Computed values

Rb$_{2}$MoO$_{2}$F$_{4}$ [Ama2], v$_{\mathrm{Rb}}$, Wyckoff position 4b at (0.25, 0.05, 0) | r2SCAN with HSE06 band edges (remark: further charges may be stable) | zero phonon line (electron capture at charge 0): 3.34 eV | relaxation energy (electron capture at charge 0): 1.68 eV | mean phonon energy (electron capture at charge 0): 54 meV | lower bound on the Huang Rhys factor (electron capture at charge 0): 31.1 | classical barrier to nonradiative capture (electron capture at charge 0): 0.41 eV | emission peak if radiative (electron capture at charge 0): 1.66 eV
BaLa$_{4}$Au$_{4}$ [Immm] | DFT-r2SCAN | bulk modulus: 44 GPa
FeCo2PdN [P4/mmm] | PBEsol+DMFT | largest lasting moment of a d shell in the paramagnet: 2.535 μB | largest instantaneous moment of a d shell: 2.774 μB
ordered MoSe$_{0.5}$S$_{1.5}$ [P3m1], T = 300 K | r2SCAN+rVV10 | median speed (heat carriers along the worst direction): 1.6 km/s | median lifetime (heat carriers along the worst direction): 96 ps
Ba2MgRhO6 [Fm-3m] | DFT-HSE06 | calculated band gap: 1.00 eV
GdAuIn [P$\bar{6}$2m] | DFT-r2SCAN | volume: 23.3 Å³ per atom [measured: volume = 22.73 Å³/atom (diffraction)]
Sr3SbAs [Pmmn] | r2SCAN+rVV10 | energy above hull: 6 meV/atom | cohesive energy: 3.64 eV/atom | density: 4.34 g/cm³ | formation energy with spin-orbit coupling: -1.301 eV/atom
L10 MnGa [P4/mmm] | PBEsol+DMFT at 600 K with a fixed double counting | magnetic ions' share of the states at the poorer edge of the gap by DMFT, taken as 0 if there is no gap or a wide band sets it: 0.00 % | mean lasting moment of the Mn atoms by DMFT: 2.91 μB
NbFeRu$_{2}$ [P4/mmm] | DFT-r2SCAN | bulk modulus: 233 GPa
ScAgSnS$_{3}$ [Cmcm] | GAM (remark: doubtful: it includes the strain energy of another functional's geometry) | energy of formation: -0.67 eV per atom
scheelite HoVO$_{4}$ | DFT-r2SCAN | rms displacement along one axis at 298 K (Ho): 0.065 Å | rms displacement along one axis at 298 K (V): 0.062 Å | rms displacement along one axis at 298 K (O): 0.081 Å
PbSe [R-3m] | PBE0 | calculated band gap: 1.27 eV [measured: PbSe (Fm-3m): band gap = 0.28 eV (300 K)]
BaMg$_{8}$Zn$_{4}$ [I4/mmm] | DFT-r2SCAN | reflectance (450 nm): 77 % | reflectance (550 nm): 79 % | reflectance (633 nm): 80 % | reflectance (650 nm): 80 %
CoP$_{4}$ [P2$_{1}$/c] | DFT-r2SCAN | mean Bader basin volume (Co): 10.7 Å³ | mean Bader basin volume (P): 15.4 Å³
C$_{17}$H$_{17}$NO$_{4}$Zn [C2], v$_{\mathrm{N}}$ | r2SCAN+rVV10 with HSE06 band edges | zero phonon line (hole capture at charge -1): 3.63 eV | relaxation energy (hole capture at charge -1): 1.55 eV | mean phonon energy (hole capture at charge -1): 53 meV | classical barrier to nonradiative capture (hole capture at charge -1): 0.70 eV | emission peak if radiative (hole capture at charge -1): 2.08 eV | emission width at 300 K (hole capture at charge -1): 0.77 eV
(11$\bar{2}$0)-oriented InAlO$_{3}$ surface [R3c], film thickness 10.3 Å | HISS | surface electron affinity: 3.79 eV
LiMgAlH6 [P321] | DFT-r2SCAN | largest longitudinal e: 0.02 C/m² | largest longitudinal d: 0.2 pC/N | largest shear d: 2.9 pC/N | size of hydrostatic d: 0.0 pC/N | largest longitudinal g: 1.8 mV m/N | largest thickness coupling k2: 0.0 %
Sr$_{2}$CuO$_{3}$ [Immm], ε$_{biax}$ = +1.2% in the (001) plane | DFT-PBEsol | density of states within about 0.2 eV of the Fermi level: 0.114 states/eV per atom | energy relative to the unstrained cell: 2.346 meV/atom | mean in-plane stress, positive in tension: 2.151 GPa
MgFeAlO$_{4}$ [P4$_{1}$22], T = 600 K | r2SCAN+U | median free path (heat carriers): 62 nm | median speed (heat carriers): 5.1 km/s | median lifetime (heat carriers): 8.9 ps
L12 ZrAl$_{3}$, pressure: 12 GPa | DFT-PBEsol | lowest optical phonon at the zone centre (negative if imaginary): 247.6 cm⁻¹
Rh₂ZnB₂ [I4/mmm] | DFT-r2SCAN | unscreened plasma energy of free electrons: 3.55 eV | least unscreened plasma energy over polarisations: 2.03 eV | lowest plasmon: 11.04 eV | sunlight absorbed by an opaque piece: 51 % | daylight through a 10 nm film: 28 % | width of hyperbolic range: 0.02 eV
NbFeSb half-Heusler | BLYP | bulk modulus: 145 GPa
(110)-oriented Pd$_{3}$In surface [Pm$\bar{3}$m], outermost layer PdIn, subsurface 2 Pd | DFT-r2SCAN | work function: 4.43 eV
ordered W$_{0.5}$Mo$_{0.5}$S$_{2}$ [Amm2], inner-shell 3d5/2 electrons of Mo atoms | DFT-HSE06 | binding energy from the valence band top: 227.61 eV